triclinic C₇H₁₀CuO₁₀ [P1̄] by hybrid DFT (HSE06) → largest sphere-integrated Cu moment magnitude 0.80 μ_B
CaMg14CrO16 [Pmmm] by hybrid DFT (HSE06) → largest sphere-integrated Cr moment magnitude 3.08 μ_B
triclinic Co₂B₂O₅ [P1̄] by hybrid DFT (HSE06) → largest sphere-integrated Co moment magnitude 2.63 μ_B
monoclinic AgCu₄(PO₄)₃ [C2/c] by hybrid DFT (HSE06) → largest sphere-integrated Cu moment magnitude 0.80 μ_B
monoclinic MnV₅O₁₂ [C2] by hybrid DFT (HSE06) → largest sphere-integrated Mn moment magnitude 4.11 μ_B, largest sphere-integrated V moment magnitude 1.90 μ_B
rhombohedral Ba₂FeOsO₆ [R3̄m] by hybrid DFT (HSE06) → largest sphere-integrated Fe moment magnitude 3.92 μ_B, largest sphere-integrated Os moment magnitude 1.36 μ_B
rhombohedral CuSiO₃·H₂O [R3̄] by hybrid DFT (HSE06) → largest sphere-integrated Cu moment magnitude 0.77 μ_B
monoclinic Mn₄Ta₂O₉ [Cc] by hybrid DFT (HSE06) → largest sphere-integrated Mn moment magnitude 4.18 μ_B [experiment: Mn4Ta2O9 (trigonal corundum-derived, P-3c1): ordered moment = 4.8 μB (for Mn, 1 K, powder neutron diffraction)]